r²SCAN run on PRb3Te4 (space group I-43m) finished: density = 3.905 g/cm³, mean distance to the nearest neighbour = 2.899 Å, lattice constant a = 8.787 Å, mean distance from the Rb site to its 4 nearest neighbours = 3.588 Å
r²SCAN run on V-Mo compound VMo2 (space group I4/mmm) finished: density = 9.068 g/cm³, mean distance to the nearest neighbour = 2.674 Å, lattice constant a = 3.096 Å, lattice constant c = 9.282 Å, mean distance from the Mo site to its 14 nearest neighbours = 2.859 Å
r2SCAN+rVV10 run on a-Ag17Ge47Te31Se5 (at.%) (remark: a learned potential made the glass) finished: density = 6.066 g/cm³, Young's modulus = 41.769 GPa, mean coordination = 4.017, mean bond length = 2.688 Å, formation energy = 0.074 eV/atom
r2SCAN+D3(BJ) run on HfSSe (space group Pmn2_1) finished: density = 6.632 g/cm³, mean distance to the nearest neighbour = 2.578 Å, lattice constant a = 3.693 Å, lattice constant b = 6.386 Å, lattice constant c = 12.29 Å, mean distance from the Hf site to its 6 nearest neighbours = 2.604 Å
r²SCAN run on yttrium gallium oxide YGaO3 (space group R3c) finished: density = 6.094 g/cm³, mean distance to the nearest neighbour = 2.007 Å, lattice constant a = 5.411 Å, lattice constant c = 13.32 Å, mean distance from Ga to its 6 nearest neighbours = 1.989 Å, mean distance from Y to its 6 nearest neighbours = 2.325 Å
r²SCAN run on stannite Cu2SiTe4Zn (space group I-42m) finished: density = 5.708 g/cm³, mean distance to the nearest neighbour = 2.570 Å, lattice constant a = 5.978 Å, lattice constant c = 11.90 Å, mean distance from the Si site to its 4 nearest neighbours = 2.560 Å; vs expt.: density 5.77 g/cm³ (stannite, 300 K, X-ray), a = 5.972 Å (tetragonal)
r²SCAN run on indium tantalum oxide In2Ta2O5 (space group Cmcm) finished: density = 6.82 g/cm³, energy above competing phases = 120 meV/atom, cohesive energy = 6.16 eV/atom, states at Fermi level = 0.13 per eV per atom
r²SCAN run on Ga2H4K3MnO10 (space group P1) finished: density = 2.82 g/cm³, energy above competing phases = 46 meV/atom, cohesive energy = 4.05 eV/atom
GGA-PBEsol run on rubidium lead oxide Rb2PbO3 (space group Cmc2_1) finished: density = 5.849 g/cm³, mean distance to the nearest neighbour = 2.335 Å, lattice constant a = 10.93 Å, lattice constant b = 7.316 Å, lattice constant c = 6.051 Å, mean distance from the Rb site to its 6 nearest neighbours = 2.945 Å; vs expt.: a = 10.838, b = 7.494, c = 6.011 Å (diffraction, on the paper's own axes); Rb2PbO3 (Pnma): density 5.84 g/cm³ (single crystal, X-ray density, X-ray diffraction)
r2SCAN+rVV10 run on a-(HfO2)0.675(Sc2O3)0.212(La2O3)0.113 (remark: a learned potential made the glass) finished: density = 7.301 g/cm³, Young's modulus = 125.089 GPa, mean coordination of the cations = 6.285, mean bond length = 2.182 Å, formation energy = -3.771 eV/atom
r2SCAN+rVV10 run on a-As33Se28S39 (at.%) (remark: a learned potential made the glass) finished: density = 3.52 g/cm³
r²SCAN run on Sr2Zn2TiN4 (space group P21/c) finished: density = 5.12 g/cm³, energy above competing phases = 117 meV/atom, cohesive energy = 4.21 eV/atom
r2SCAN+rVV10 run on cubic BaNbO3 finished: density = 6.76 g/cm³, energy above competing phases = -25 meV/atom, cohesive energy = 6.70 eV/atom, states at Fermi level = 0.25 per eV per atom
r2SCAN+rVV10 run on a-(ZnO)0.8(SiO2)0.14(SnO2)0.06 (remark: a learned potential made the glass) finished: density = 5.207 g/cm³, Young's modulus = 95.766 GPa, mean coordination of the cations = 4.252, mean bond length = 1.943 Å, formation energy = -1.860 eV/atom
GGA-PBEsol run on nickel cobalt silicide NiCo2Si2 (space group Pmma) finished: density = 6.876 g/cm³, mean distance to the nearest neighbour = 2.301 Å, lattice constant a = 4.799 Å, lattice constant b = 3.675 Å, lattice constant c = 6.374 Å, mean distance from the Si site to its first shell of neighbours = 2.373 Å
r²SCAN run on URu4B4 (space group I41/acd) finished: density = 10.9 g/cm³